DFT results

Calculations on Fe9Ti3O16 in P-1 with r2SCAN+U yield a formation energy of -2.10 eV per atom.
With r2SCAN, we obtain for Na3Ag5Cl8 in R-3m, #166 a formation energy of -1.18 eV per atom.
With LAK, we obtain for monoclinic WO2 a formation energy of -2.12 eV per atom. When it is measured, the formation enthalpy is -589.5 kJ/mol, or -2.037 eV/atom (298.15 K).
Calculations on ScNi in Pm-3m, #221 with r2SCANh yield a formation energy of -0.46 eV per atom. Measurements on ScNi (Pm-3m) find a formation enthalpy of -89.3 kJ/mol, or -0.463 eV per atom (by direct synthesis calorimetry).